{"formula": "SmScO₃", "sg": "Pnma", "expt.": "SmScO3 (Pnma): refractive index 2.07 (film, ellipsometry at 400 nm)", "xc": "revPBE+D3", "remark": "of the electrons alone, at long wavelengths", "RI": 2.19, "birefringence Δn": 0.0621}
{"formula": "Bi₂O₂Se", "sg": "I4/mmm", "case": "at the r2SCAN geometry", "xc": "r2SCAN with independent particles and HSE06's gap, at 589 nm", "RI": 3.83, "birefringence Δn": 0.773}